B3 BeS: calculated and measured properties

Lattice constant a
- expt.: 4.865 Å (sphalerite, 298 K)
- calculated, GGA-PBEsol: 4.84 Å
- calculated, rVV10: 4.887 Å
- calculated, PBE0: 4.855 Å
- calculated, r²SCAN+D4: 4.852 Å
- calculated, r²SCANh: 4.867 Å
- calculated, revPBE+D3: 4.782 Å
- calculated, r²SCAN+D3(BJ): 4.847 Å
- calculated, LDA: 4.796 Å
- calculated, r²SCAN: 4.869 Å
- calculated, HSE: 4.853 Å
- calculated, GGA-PBE: 4.876 Å
- calculated, PBE+D3: 4.816 Å
- calculated, B3LYP: 4.898 Å
- calculated, BLYP: 4.929 Å

Formation energy
- expt.: -56.1 kcal/mol, or -1.22 eV/atom (formation enthalpy, sphalerite, powder)
- expt.: -233 kJ/mol, or -1.21 eV/atom (formation enthalpy, 298 K, thermochemical tables)
- calculated, rVV10: -1.218 eV/atom
- calculated, r²SCAN+D3: -1.223 eV/atom
- calculated, r²SCAN: -1.225 eV/atom
- calculated, GGA-PBE: -1.071 eV/atom
- calculated, LDA: -1.146 eV/atom
- calculated, revTPSS: -1.097 eV/atom
- calculated, HSE06+D3: -1.215 eV/atom
- calculated, PET-OMat (a learned potential that was trained on PBE), at its own relaxed structure and not DFT's: -1.069 eV/atom
- calculated, PBE0: -1.198 eV/atom
- calculated, the RPA on formation and cohesion (on r²SCAN's orbitals): -1.33 eV/atom
- calculated, HSE: -1.197 eV/atom
- calculated, GGA-PBEsol: -1.101 eV/atom
- calculated, optB86b-vdW: -1.243 eV/atom
- calculated, MACE-MPA-0+D3(BJ) (machine-learned potential): -1.153 eV/atom

Heat capacity at 300 K
- expt.: 34 J/(mol K) (heat capacity, 298 K)
- expt.: 34.1 J/(mol K) (heat capacity, 298 K)
- expt.: 7.961 cal/(mol K) (heat capacity, 298 K)
- calculated, r²SCAN, quasi-harmonic to first order, at constant pressure, with the electrons' part, if any: 36.6 J/(K mol BeS)
- calculated, PET-OMAD-S (machine-learned potential): 36.38 J/(K mol BeS)
- calculated, r²SCAN: 36.6 J/(K mol BeS)
- calculated, r²SCAN+rVV10, quasi-harmonic to first order, at constant pressure, with the electrons' part, if any: 36.4 J/(K mol BeS)
- calculated, PBEsol, quasi-harmonic to first order, at constant pressure, with the electrons' part, if any: 36.4 J/(K mol BeS)
- calculated, GGA-PBE: 36.58 J/(K mol BeS)
- calculated, GGA-PBEsol: 36.14 J/(K mol BeS)

Entropy at 300 K
- expt.: 34 J/(mol K) (standard entropy, 298 K)
- calculated, GGA-PBEsol: 30.14 J/(K mol BeS)
- calculated, GGA-PBE: 30.36 J/(K mol BeS)
- calculated, PET-OMAD-S (machine-learned potential): 30.68 J/(K mol BeS)

Bulk modulus
- expt.: 105 GPa
- calculated, GGA-PBEsol: 96.94 GPa
- calculated, PET-MAD-S 1.6 (machine-learned potential): 95.36 GPa
- calculated, the RPA on the bulk modulus (on r²SCAN's orbitals): 102 GPa
- calculated, r²SCAN+D4: 100.3 GPa
- calculated, AFQMC: 100.8 GPa
- calculated, HSE: 98 GPa
- calculated, AFQMC on the volume (with the RPA's size correction and r²SCAN+rVV10's curve): 102 GPa
- calculated, PET-OMAD-S (machine-learned potential): 92.64 GPa
- calculated, PET-OMat-S (machine-learned potential): 92.9 GPa
- calculated, AM05: 94.38 GPa
- calculated, r²SCAN+rVV10: 99 GPa
- calculated, GGA-PBE: 92.96 GPa
- calculated, r²SCAN: 97 GPa

Cohesive energy
- expt.: 824 kJ/mol, or 4.27 eV per atom (heats of formation)
- calculated, r²SCAN: 4.6 eV/atom
- calculated, AFQMC on cohesion (with the RPA's size correction): 4.58 eV/atom
- calculated, AFQMC: 4.571 eV/atom
- calculated, RPA, on the r²SCAN structure: 4.29 eV/atom
- calculated, AFQMC, on the r²SCAN structure: 4.59 eV/atom
- calculated, the RPA on formation and cohesion (on PBEsol's orbitals): 4.24 eV/atom
- calculated, diffusion Monte Carlo, on the r²SCAN structure: 4.4 eV/atom
- calculated, the RPA on formation and cohesion (on r²SCAN's orbitals): 4.29 eV/atom
- calculated, diffusion Monte Carlo on cohesion (with LDA's fixed nodes): 4.41 eV/atom
- calculated, r²SCAN+rVV10: 4.72 eV/atom
- calculated, GGA-PBE: 4.47 eV/atom

Density
- expt.: 2.37 g/cm³ (cubic, theoretical density)
- expt.: 2.4 g/cm³ (298 K)
- calculated, HSE06+D3: 2.47 g/cm³
- calculated, GGA-PBEsol: 2.406 g/cm³
- calculated, r²SCAN: 2.36 g/cm³
- calculated, HSE: 2.38 g/cm³
- calculated, r²SCAN+D3(BJ): 2.396 g/cm³
- calculated, GGA-PBE: 2.352 g/cm³
- calculated, r²SCAN+rVV10: 2.38 g/cm³

Band gap
- expt.: 5.5 eV
- calculated, mBJ: 4.36 eV
- calculated, GGA-PBEsol: 2.91 eV
- calculated, r²SCAN: 3.60 eV
- calculated, r²SCAN+D3(BJ): 3.57 eV
- calculated, PBE0: 4.78 eV
- calculated, GLLB-SC, on the r²SCAN structure: 4.99 eV
- calculated, GW (G₀W₀@PBEsol): 4.36 eV
- calculated, GGA-PBE: 3.15 eV
- calculated, QSGW with the vertex: 4.97 eV
- calculated, GW (G₀W₀@LDA): 4.59 eV
- calculated, evGW0: 4.92 eV
- calculated, r²SCAN0: 5.03 eV
- calculated, GW (G₀W₀@PBE): 4.41 eV
- calculated, PBE0@PBE: 4.72 eV